Calculated properties

DFT-HSE06 gives negative charge carriers (e⁻) in orthorhombic Tb2SnS5 [Pbam, No. 55] a thermoelectric power at 600 K and a carrier density of 1e+18 cm⁻³ of -430 μV/K, a thermoelectric power at 600 K and a carrier density of 1e+19 cm⁻³ of -240 μV/K and a thermoelectric power at 600 K and a carrier density of 1e+20 cm⁻³ of -105 μV/K.

DFT-r2SCAN predicts that orthorhombic Zr2Ir3Al9 [Cmcm, No. 63] has a stiffness coefficient c44 of 110 GPa, a stiffness coefficient c55 of 108 GPa and a stiffness coefficient c66 of 105 GPa.

r²SCAN+rVV10 gives Tl5PS4Cl2 [Amm2] a density of states effective mass for electrons of 0.45 m₀, a 300 K effective density of conduction-band states NC of 7.6e+18 cm^-3, an energy separation to the next conduction band of 0.83 eV, a mh of 0.74 m₀, a valence band DOS mass of 0.80 m₀ and an effective density of states in the valence band at 300 K of 1.8e+19 cm^-3.

DFT-r2SCAN predicts that zinc-blende tin carbide has a volumetric mass density of 6.75 g cm⁻³ and an atomisation energy per atom of 4.68 eV/atom.

r²SCAN+rVV10 predicts that monoclinic K6Au2ICl3 [C2/m, No. 12] has an I-site Vzz of -3.74 ×10²¹ V/m², a η of the EFG at I of 0.56, an absolute value of eQV_zz/h at the iodine nucleus of 62.3 MHz and a maximum iodine nuclear quadrupole resonance (NQR) frequency of 17.7 MHz.

DFT-r2SCAN predicts that ZrNiRuIn [F-43m] has an ε2^inter(0.5 eV) of 47, an ε2^inter(0.75 eV) of 37, an ε2^inter(1 eV) of 17, an ε2^inter(1.25 eV) of 25, an ε2^inter(1.5 eV) of 21 and an ε2^inter(2 eV) of 19.

DFT-r2SCAN gives Sc2Co3Si [P63/mmc] (remark: without LO-TO splitting) a top zone-centre optical mode of 361 1/cm.

DFT-r2SCAN predicts that a Zr-on-Mo substitution in wolframite-type magnesium molybdate (doped with 25% zirconium) (remark: doubtful) has a calculated widest gap in the density of states around EF of 2.136 eV. In experiments on MgMoO4 (C2/m), the optical gap is 4.97 eV (the energy at which the edge's Urbach tails converge, from 100 to 500 K, by optical absorption, on a single crystal).

DFT-r2SCAN gives a neutral Au vacancy (site 1 of 3) in Ca2Au4AgAl3 [P-4m2] (30-atom cell) a DOS near EF (about ±0.4 eV) of 0.401 states/eV per atom.

r²SCAN+U+rVV10 predicts that rhombohedral Mn3PdO8 [R-3m, No. 166] has a net spin moment of 0.75 μB per atom.

DFT-r2SCAN gives Ca3Zn2Sn4 [C2/m] a Ca 3d partial density of states at the Fermi level per eV per Ca atom of 0.15, a Zn 3d partial density of states at the Fermi level per eV per Zn atom of 0.005, a Sn 5s partial density of states at the Fermi level per eV per Sn atom of 0.024 and a Sn 5p partial density of states at the Fermi level per eV per Sn atom of 0.20.

r²SCAN+rVV10 gives cubic Y6MgSe8 [Fm-3m, No. 225] a bare Drude plasma energy of 4.54 eV, an energy of the lowest-lying plasmon of 1.99 eV, a photon-energy span of the clear window above the plasmon of 0.00 eV, a plasmonic quality factor −ε1/ε2 at 633 nm of 0.12, an opaque-surface solar absorptance α_sol of 56 % and a fraction of daylight transmitted by a 10-nm-thick film of 85 %.

DFT-r2SCAN gives the (001) face of triclinic Dy2Cu(SO4)2(TeO3)2 [P-1, No. 2] (outermost layer Dy, subsurface O) a γ_surf of 0.72 J m-2.

DFT-r2SCAN predicts that orthorhombic Mo3Rh2Ir3 [Immm, No. 71] has a Mo 4d partial density of states at the Fermi level per eV per Mo atom of 0.82, a Rh 4d partial density of states at the Fermi level per eV per Rh atom of 0.51 and an Ir 5d partial density of states at the Fermi level per eV per Ir atom of 0.49.

r²SCAN+rVV10 predicts that amorphous Se39Ge32Te29 (remark: a learned potential made the glass) has a specific mass of 4.72 g cm⁻³.

r²SCAN+SOC predicts that rhombohedral K3Li3As2 [R-3m, No. 166] has a hole-band spin splitting of 0.00 meV, a valence-band spin-splitting coefficient α of 0.00 eV Å, a magnitude of the conduction-band spin splitting of 0.00 meV and a spin-splitting strength α in the conduction band of 0.00 eV Å.

DFT-PBEsol predicts that cubic Mg2LaAg [F-43m, No. 216] has a lowest ω_opt(Γ) (< 0 if imaginary) of 91.03 1/cm, an electron-phonon mass enhancement parameter λ of 0.195 and a conduction-electron mean free path at 300 K of 11.08 nm.

DFT-r2SCAN predicts that monoclinic Ba3Ni2P4 [C2/m, No. 12] has a bare Drude plasma energy of 3.22 eV, a smallest eigenvalue of the unscreened plasma frequency tensor of 1.26 eV, an energy of the lowest-lying plasmon of 11.97 eV, an opaque-surface solar absorptance α_sol of 59 %, a fraction of daylight transmitted by a 10-nm-thick film of 49 % and a spectral width of the hyperbolic regime of 0.00 eV.

r²SCAN+rVV10 gives tetragonal CoSn2 (100)/hexagonal AlN (0001)A (remark: this method failed a lab check: work of separation) an ideal work of separation (W_sep) of 1.74 J m-2.

r²SCAN+rVV10 predicts that C13H11BF2N2O [P-1] has an energy above the convex hull of 226 meV atom⁻¹, an atomisation energy per atom of 5.24 eV/atom and a volumetric mass density of 1.52 g cm⁻³.

r²SCAN+U gives tetragonal La2Mo2O7 [I4_1/a, No. 88] a La-site Vzz of -17.7 ×10²¹ V/m², a η of the EFG at La of 0.48, an absolute value of eQV_zz/h at the lanthanum nucleus of 88.3 MHz, a maximum lanthanum nuclear quadrupole resonance (NQR) frequency of 18.5 MHz, a Mo-site Vzz of 9.89 ×10²¹ V/m² and a η of the EFG at Mo of 0.80.

DFT-r2SCAN gives monoclinic AgAsSe [P2_1, No. 4] an ε2^inter(3 eV) of 15 and an ε2^inter(5 eV) of 8.8.

DFT-r2SCAN predicts that InGaB2As3Sb [Cm] has a DOS near EF (about ±0.2 eV) of 0.036 states/eV per atom.

DFT-r2SCAN gives the (101) face of tetragonal bismuth copper oxytelluride (BiCuOTe) [P4/nmm, No. 129] (outermost layer Te, subsurface CuO) a γ_surf of 0.46 J m-2.